First-principles data

Task: estimate the r2SCAN + spin-orbit coupling result for holes in BaSrAg2Se2F2 (space group P4mm).
Answer: S at carrier concentration 1e+18 cm⁻³ and T = 300 K 533 uV/K, S at carrier concentration 1e+19 cm⁻³ and T = 300 K 337 uV/K, S at carrier concentration 1e+20 cm⁻³ and T = 300 K 156 uV/K and S at carrier concentration 1e+21 cm⁻³ and T = 300 K 60 uV/K

Task: estimate the HSE06 result for CsCl-type CoHf (remark: not the ground state).
Answer: E_f -0.57 eV/atom
Measurements on it find a formation enthalpy of -85.7 kJ/mol (by direct synthesis calorimetry).

Q: What does HSE06 + spin-orbit coupling give for rhombohedral PdPt3Se8 (space group R-3m, #166)?
A: The intrinsic Seebeck coefficient at room temperature is -90 uV/K, the intrinsic Seebeck coefficient at 600 K is -71 uV/K and the intrinsic Seebeck coefficient at 900 K is -60 uV/K.

Task: estimate the r2SCAN+U+rVV10 result for triclinic Rb2TlTiI6 (space group P-1, #2).
Answer: V/N 42.9 Å3/atom

Q: What does rigid-ion Morse (force field) give for orthorhombic Sr4SiGeO8 (space group F222, #22)?
A: The minimum optical phonon frequency ω_min at the Γ point (imaginary modes negative) is 50.50 1/cm.

Q: What does r2SCAN give for tetragonal Cu2MnHfS4 (space group I-42m, #121)?
A: The Néel temperature is 1.8 K, the T_MFA is 15 K and the Weiss temperature θW is -46 K.

Task: estimate the r2SCAN result for ruthenium-99 Mössbauer spectra of monoclinic GdRuO4 (space group C2/c, #15).
Answer: Ru isomer shift δ (vs. Ru metal) 0.01 mm/s, signed quadrupole coupling constant (QCC) of Ru 0.30 mm/s, Ru-site Vzz 3.84 ×10²¹ V/m² and asymmetry parameter η of the Ru EFG tensor 0.71

Q: What does r2SCAN+U shifted to the HSE06 gap give for tetragonal PbMn2F8 (space group I-42m, #121)?
A: The refractive index n (λ → ∞) is 1.69, the optical permittivity ε_opt is 2.85, the index of refraction at 589 nm is 1.72, the birefringence in the long-wavelength limit is 0.053, the refractive-index anisotropy at 589 nm is 0.053 and the Abbe value is 25.

Q: What does r2SCAN give for orthorhombic TiNb6Mo (space group Cmmm, #65)?
A: The total magnetic moment per atom is 0.00 μB/atom.

Q: What does r2SCAN+rVV10 give for triclinic CsAg2AuBr8 (space group P-1, #2)?
A: The distance to the convex hull is 55 meV/atom, the cohesive energy Ec is 2.45 eV/atom, the calculated density is 5.22 g cm⁻³ and the ΔHf (incl. SOC) is -0.550 eV/atom.

Task: estimate the r2SCAN result for Y6CuZn5 (space group Cmmm).
Answer: free-carrier plasma energy without interband screening 3.74 eV, smallest principal Drude plasma energy ħω_p 3.52 eV, lowest plasmon excitation energy 12.62 eV, solar absorptance at zero transmittance 48 %, visible light transmission (VLT) through a 10 nm film 30 % and width of the hyperbolic frequency range 0.00 eV

Task: estimate the r2SCAN result for monoclinic Ba4Pt2Ag5 (space group P2/m, #10).
Answer: mean Ba Bader volume 27.8 Å³, mean Pt Bader volume 28.8 Å³ and mean Ag Bader volume 30.9 Å³

Q: What does r2SCAN give for orthorhombic BaSrPdF6 (space group Aea2, #41)?
A: The phonon free energy Fph(50 K) is 41 meV/atom, the phonon free energy Fph(100 K) is 38 meV/atom, the phonon free energy Fph(200 K) is 21 meV/atom, the phonon free energy Fph(298 K) is -4 meV/atom, the phonon free energy Fph(600 K) is -125 meV/atom and the phonon free energy Fph(1000 K) is -343 meV/atom.

Q: What does PBEsol give for monoclinic RbKAuAs (space group P21/m, #11)?
A: The electron band mass is 0.29 m_0.

Q: What does r2SCAN+rVV10 shifted to the HSE06 gap give for monoclinic Cs5H3At2 (space group C2/m, #12)?
A: The refractive index along the c axis at 589 nm is 1.78, the index of refraction for b-polarized light (589 nm) is 1.78 and the refractive index n at 589 nm for polarisation normal to (100) is 1.79.

Task: estimate the r2SCAN result for Cu5Ag5Sn2 (space group Pmmm).
Answer: V/N 15.7 Å3/atom

Task: estimate the r2SCAN result for cubic In2Sn2O7 (space group Fd-3m, #227).
Answer: K0 187 GPa

Q: What does LDA give for tetragonal Mg3TiAg4 (space group P4/mmm, #123) (using the Mg3ScAg4 cell parameters)?
A: The mean density of states in a window of roughly ±0.2 eV centred on EF is 0.619 states/eV per atom.

Task: estimate the r2SCAN result for orthorhombic Sr3Ca3Ga4 (space group Amm2, #38).
Answer: ρλ along the worst axis 36.6 ×10⁻¹⁶ Ω m² and transport spin polarisation 9 %

Q: What does r2SCAN+rVV10 give for monoclinic Sr2GaSiP (space group P21/m, #11) (temperature: 600 K)?
A: The κL ∥ a (within one 100 nm grain) is 0.79 W/m·K, the single-grain lattice thermal conductivity κl (b axis, 100 nm grain) is 2.0 W/m·K and the lattice thermal conductivity along the c axis within a single 100 nm grain is 0.77 W/m·K.

Q: What does r2SCAN give for cubic VMnSb (space group F-43m, #216)?
A: The D(EF) with spin-orbit interaction is 0.45 per eV per atom.

Q: What does r2SCAN give for orthorhombic SrLa2O4 (space group Pnma, #62)?
A: The centre of the most intense infrared absorption band is 232 1/cm, the integrated molar absorption coefficient of the strongest IR band is 1308 km/mol, the IR intensity summed over all modes is 6106 km/mol and the ωLO,max is 568 1/cm.

Q: What does r2SCAN give for Y2CoAs (space group Amm2)?
A: The Y-4d N(EF) per eV per Y atom is 0.46, the Co-3d N(EF) per eV per Co atom is 0.28, the As-4s N(EF) per eV per As atom is 0.004 and the As-4p N(EF) per eV per As atom is 0.058.

Task: estimate the r2SCAN result for orthorhombic Co2Ni3Pt3 (space group Immm, #71).
Answer: shear modulus μ 90.7 GPa, elastic modulus 240 GPa, Poisson's ratio (μ) 0.33, calculated density 14.5 g cm⁻³, bulk modulus of elasticity 231 GPa and elastic anisotropy index Aᵁ 1.1